DFT results

crystal  symmetry  system  theory  remark  calculated E_gap [eV]  expt.
CsMnBr₃  P6₃/mmc  (0001)-plane biaxial strain: +2%, cell clamped out of plane  HISS  not the ground state  4.50  -
Pb2Bi2S7  Imma  -  r2SCAN  -  0.00  -
K₇NbAs₄  Pmn2₁  -  HSE06  -  1.91  band gap = 1.8 eV
WOF3  Cmcm  +2.4% biaxial strain in the (100) plane, other dimensions held  HSE06  -  0.00  -
Rb₃K₂LiSb₂  R-3m  -  DD-RSH-CAM+SOC  -  1.34  -
InAlSe3  P61  -  HSE06  -  2.63  -
AgIn2Te3I  Cm  -  HSE06  -  1.27  -
BaMgSe₂  Cmcm  -  HSE06  -  2.77  -
C₁₁H₁₅N₃OS  P-1  -  HSE06  -  3.73  -
K₆Cd₃V₄S₁₆  I-43d  -  HSE06  -  2.25  -
NbRhPb  F-43m  -  WC  -  0.79  -
K₂AlInSb₂  Cm  periodic 3/3 multilayer  TPSS  -  0.28  -
BaMgSi  P4/nmm  -  HSE06  -  0.00  -
Ba4Sn3VO12  I4/mmm  -  HSE06  -  2.85  -
In₅PAs₂Sb₂  Imm2  -  HSE06  -  0.31  -
MnFe₂Sn₃  Cmmm  -  r2SCAN  -  0.00  -